beta-Si3N4: calculated and measured properties

Grüneisen parameter at 300 K
- calculated, r2SCAN: 0.4
- lab: 0.72 (β)
- lab: 0.63 (β, high temperature)

Heat capacity at 300 K
- calculated, r2SCAN: 91.7 J/(K mol Si3N4)
- lab: 98 J/(mol K) (heat capacity, ceramic, hot-pressed, fully dense)
- lab: 93.8 J/(mol K) (heat capacity, β)

Formation energy
- calculated, r2SCAN+SOC: -1.283 eV/atom
- calculated, PBEsol+D3(BJ): -1.468 eV/atom
- calculated, WC: -1.342 eV/atom
- calculated, revPBE+D3(BJ): -1.176 eV/atom
- calculated, PET-OMAD-S (machine-learned potential): -1.253 eV/atom
- calculated, BEEF-vdW: -1.074 eV/atom
- calculated, MACE-MPA-0+D3(BJ) (machine-learned potential): -1.286 eV/atom
- calculated, r2SCAN: -1.283 eV/atom
- calculated, LDA: -1.487 eV/atom
- calculated, PBEsol+D3: -1.424 eV/atom
- calculated, PBEsol: -1.257 eV/atom
- calculated, HSE06: -1.186 eV/atom
- calculated, PBE: -1.096 eV/atom
- calculated, PET-OMat-S+D3(BJ) (machine-learned potential): -1.278 eV/atom
- lab: -828 kJ/mol, or -1.226 eV/atom (formation enthalpy, powder, 298.15 K, fluorine combustion calorimetry)

Longitudinal speed of sound
- calculated, PET-MAD-S 1.6 (machine-learned potential): 11.18 km/s
- calculated, non-SCC DFTB (tight binding): 11.99 km/s
- calculated, PET-OMat-S (machine-learned potential): 11.13 km/s
- calculated, r2SCAN: 11.59 km/s
- calculated, CHGNet 0.3.0 (machine-learned potential): 10.04 km/s
- calculated, PET-OMAD-S (machine-learned potential): 10.94 km/s
- calculated, PBE: 11.21 km/s
- calculated, PBEsol: 11.21 km/s
- lab: 10600 m/s, or 10.6 km/s (β, ceramic, sintered, acicular grains in fine-grained matrix)

Poisson's ratio
- calculated, non-SCC DFTB (tight binding): 0.348
- calculated, PBEsol: 0.291
- calculated, r2SCAN: 0.28
- calculated, PET-OMAD-S (machine-learned potential): 0.302
- calculated, CHGNet 0.3.0 (machine-learned potential): 0.292
- calculated, PET-MAD-S 1.6 (machine-learned potential): 0.279
- calculated, PBE: 0.281
- calculated, PET-OMat-S (machine-learned potential): 0.282
- lab: 0.28 (ceramic, hot-pressed, average of commercial grades)
- lab: 0.25 (ceramic, 298 K, hot-pressed with MgO sintering aid)
- lab: 0.27 (ceramic, 298 K, hot-pressed with Y2O3 sintering aid)
- lab: 0.26 (ceramic, hot-pressed, 0% open porosity)

C12
- calculated, CHGNet 0.3.0 (machine-learned potential): 142.8 GPa
- calculated, PBE: 181 GPa
- calculated, PBEsol: 190.4 GPa
- calculated, PET-OMAD-S (machine-learned potential): 186.8 GPa
- calculated, r2SCAN: 197.8 GPa
- calculated, PET-OMat-S (machine-learned potential): 174.9 GPa
- calculated, PET-MAD-S 1.6 (machine-learned potential): 183.1 GPa
- calculated, PET-OMat-S+D3(BJ) (machine-learned potential): 184.2 GPa
- calculated, non-SCC DFTB (tight binding): 275.1 GPa
- lab: 195 GPa (β, single crystal)